Task: estimate the r2SCAN meta-GGA result for Ni2RhPd (I4/mmm).
Answer: total magnetic moment per atom 0.8 μ_B/atom

Q: What does r2SCAN meta-GGA give for amorphous Ni50Zr50 (remark: a learned potential made the glass)?
A: The density is 7.53 g/cm³.

Task: estimate the r2SCAN+rVV10 result for C11H15BINO4 (P21, #4).
Answer: principal EFG component Vzz at the B site 3.08 ×10²¹ V/m², EFG asymmetry parameter η at the B site 0.39, magnitude of CQ(B) 3.02 MHz, max. NQR freq. (B) 1.55 MHz, principal EFG component Vzz at the N site 2.25 ×10²¹ V/m² and EFG asymmetry parameter η at the N site 0.86

Task: estimate the r2SCAN meta-GGA result for InRh2Ge (Pmmn, #59).
Answer: mean Bader charge on rhodium atoms -0.56 e, mean Bader charge on indium atoms 0.63 e and mean Bader charge on germanium atoms 0.49 e

Task: estimate the Boltzmann equation in r2SCAN, with S's mass set to 79 result for CuHg2InS4 (I-42m) (temperature: 300, mass of: S, mass: 79.0).
Answer: average phonon linewidth-to-frequency ratio at 300 K from the r2SCAN Boltzmann transport equation with the mass of one element modified 5.50 %, wave-like tunneling fraction of the lattice thermal conductivity at 300 K from the Boltzmann transport equation in r2SCAN with the mass of one element altered 8.00 %, r2SCAN BTE 4ph share of heat-carrying phonon scattering at T = 300 K with mass substitution on one element 34.0 % and phonon mean free path at 50% cumulative lattice thermal conductivity at 300 K (BTE, r2SCAN, one element's mass changed) 11.8 nm

Q: What does r2SCAN meta-GGA give for Zr3CoIr2Al3 (P-62m)?
A: The log-log slope of magnetic moment versus volume is 5.09 and the incompressibility K is 166 GPa.

Q: What does HSE06 hybrid DFT give for C26H22N4O10Zn2 (P-1, #2)?
A: The calculated direct band gap is 3.80 eV and the bandgap calculated with spin–orbit coupling (SOC) is 3.80 eV.

Task: estimate the r2SCAN+rVV10 result for SnCaTl2Cl6 (R3, #146).
Answer: electron DOS mass mde 1.3 m₀, conduction-band effective DOS at 300 K 3.8e+19 per cm³, E_CB2 − E_CB1 0.53 eV, hole effective mass mh* 2.3 m₀, mdh* 2.0 m₀ and valence-band effective DOS at 300 K 7.2e+19 per cm³

Q: What does r2SCAN meta-GGA give for beta-Dy2B4O9?
A: The elastic tensor component C45 is -10.8 GPa, the elastic tensor component C46 is -3.1 GPa and the elastic tensor component C56 is -31.1 GPa.

Q: What does r2SCAN meta-GGA give for Au3AgSc2 (P4mm, #99)?
A: The elastic tensor component C11 is 153 GPa, the elastic tensor component C12 is 112 GPa, the elastic tensor component C13 is 88.6 GPa, the elastic tensor component C33 is 223 GPa, the elastic tensor component C44 is 53.4 GPa and the elastic tensor component C66 is 90.5 GPa.

Q: What does r2SCAN+rVV10 give for Bi2OSe2 (C2/m, #12)?
A: The total magnetic moment per atom is 0.0 μ_B/atom.

Task: estimate the r2SCAN + SOC result for electron carriers in CdYbGe (P-62m, #189) (remark: The undoped crystal's own electrons and holes change the coefficient by 10 μV/K or more up to 10²⁰ per cm³ at 300 K, up to 10²¹ at 600 K and up to 10²¹ at 900 K, and the second set's often at heavier doping and lower temperature too. Those values hang on the overlap, and on giving electrons and holes the same relaxation time. r2SCAN can close a real gap).
Answer: max. power factor/τ (Seebeck magnitude ≥ 100 μV/K, T = 300 K) 51 ×10¹⁰ W/(m K² s)

Q: What does r2SCAN meta-GGA give for Cu5Ba7 (C2/m, #12)?
A: The incompressibility is 17 GPa.

Q: What does r2SCAN+rVV10 give for Sn2TlBr6 (C2/m, #12)?
A: The Tl 6s PDOS per atom integrated over occupied states is 2.0, the centroid of the occupied Tl 6s PDOS (EF = 0) is -4.18 eV, the Tl 6p PDOS per atom integrated over occupied states is 0.8, the Sn 5s PDOS per atom integrated over occupied states is 1.7, the centroid of the occupied Sn 5s PDOS (EF = 0) is -5.94 eV and the Sn 5p PDOS per atom integrated over occupied states is 1.7.

Q: What does r2SCAN+U give for SrMn(PO4)2 (P-3) (at 300 K)?
A: The phonon frequency at 50% of cumulative κ_lat (grain size 100 nm) is 141 cm-1 and the phonon frequency at 90% of cumulative κ_lat (grain size 100 nm) is 444 cm-1.

Q: What does DFT (PBEsol) give for Er2CF2 (P-3m1, #164)?
A: The maximum local spin moment is 2.729 Bohr magnetons.

Task: estimate the HSE06 hybrid DFT result for a random alloy of Y0.5In1.5O3 (Ia-3).
Answer: calculated band-gap energy 3.2 eV

Task: estimate the r2SCAN meta-GGA result for AlNi7Ca2P3 (I-4m2, #119).
Answer: real part of the dielectric function at 633 nm -4.7 and imaginary part of the dielectric function at 633 nm 15

Q: What does r2SCAN meta-GGA give for Cu4Si (I4/m, #87)?
A: The R at λ = 450 nm is 52 %, the R at λ = 550 nm is 48 %, the R at λ = 633 nm is 69 % and the R at λ = 650 nm is 74 %.

Q: What does phonons alone in r2SCAN, at 300 K give for Ga5Mg2 (I4/mmm, #139)?
A: The electronic mean free path ℓ at T = 300 K from r²SCAN, with any spin–orbit coupling correction included is 12.7 nm and the r2SCAN electron-phonon resistivity at 300 K, SOC-corrected where applicable is 16.67 uOhm cm.

Q: What does r2SCAN meta-GGA give for Ga4ZnAg3Ba2 (P-4m2, #115)?
A: The Ba 5d PDOS at EF (states/eV/Ba atom) is 0.74, the Ag 4d PDOS at EF (states/eV/Ag atom) is 0.077, the Zn 3d PDOS at EF (states/eV/Zn atom) is 0.015, the Ga 4s PDOS at EF (states/eV/Ga atom) is 0.047 and the Ga 4p PDOS at EF (states/eV/Ga atom) is 0.84.

Task: estimate the r2SCAN meta-GGA result for BaSrTi2N4 (P4mm) (at 300 K).
Answer: frequency at 50% cumulative lattice thermal conductivity 72 cm-1 and frequency at 90% cumulative lattice thermal conductivity 449 cm-1

Q: What does r2SCAN meta-GGA give for Zn2SrGe2 (I4/mmm, #139)?
A: The avg. Im ε_inter for λ from 800 to 2500 nm is 12.

Q: What does r2SCAN+rVV10 give for ordered SrTe0.25Se0.75 (P2/c, #13)?
A: The Te 5s PDOS per atom integrated over occupied states is 1.8, the mean energy of the filled tellurium 5s states measured from the valence band edge is -9.52 eV, the Te 5p PDOS per atom integrated over occupied states is 5.5, the mean energy of the filled tellurium 5p states measured from the valence band edge is -1.06 eV, the Se 4p PDOS per atom integrated over occupied states is 5.5 and the mean energy of the filled selenium 4p states measured from the valence band edge is -1.42 eV.

Q: What does r2SCAN+rVV10 give for Cs2RbUSe4 (P2/m)?
A: The U spin moment magnitude (with SOC) is 1.20 Bohr magnetons.

Q: What does PBEsol+DMFT at 600 K with a fixed double counting, paramagnetic give for Fe6MoTaHf (I41md, #109) (double counting: fixed, bands: pbesol, kelvin: 600)?
A: The calculated paramagnetic-phase band gap from dynamical mean-field theory is 0.0 eV, the DMFT mass enhancement is 2.21, the γ_DMFT per f.u. is 92.9 mJ/(mol K²), the largest persistent on-site moment along one axis in the paramagnetic DMFT solution is 1.00 Bohr magnetons and the largest equal-time local moment ⟨m_z²⟩^(1/2) from dynamical mean-field theory (DMFT) is 2.05 Bohr magnetons.

Task: estimate the DFT (PBEsol) result for CoRh4Zr5 (P4/mmm, #123).
Answer: lattice parameter along the a axis 3.238 Å, lattice parameter c 16.10 Å, density 9.116 g/cm³ and mean nearest-neighbor separation 2.792 Å

Q: What does r2SCAN meta-GGA give for the (10-1) facet of AlLiH4 (P21/c, #14)?
A: The surface energy σ is 0.5 J/m^2.

Q: What does r2SCAN meta-GGA give for Mg6Si2N (Fm-3m, #225)?
A: The formation enthalpy is -0.3 eV per atom.

Task: estimate the r2SCAN meta-GGA result for löllingite (FeAs2) (pressure: 8 GPa).
Answer: θD from elastic constants 572.0 K
When FeAs2 (Pnnm) at ambient pressure is measured, the Debye temperature is 510 K (single crystal, calorimetric, specific heat).

Task: estimate the r2SCAN meta-GGA result for Pt3Rh12Co (P4/mmm, #123).
Answer: shortest Co–Rh distance 2.64 Å, distance between nearest rhodium atoms 2.64 Å and shortest Rh–Pt distance 2.70 Å

Task: estimate the r2SCAN+rVV10 with dielectric-dependent hybrid r2SCAN band edges result for I-42d AgGaTe2(101) on I-42d ZnSnSb2(101), fit 2 (remark: this method missed its lab check).
Answer: valence band discontinuity ΔEv (positive if higher in AgGaTe2) -0.54 eV and conduction band discontinuity ΔEc (positive if higher in AgGaTe2) 0.29 eV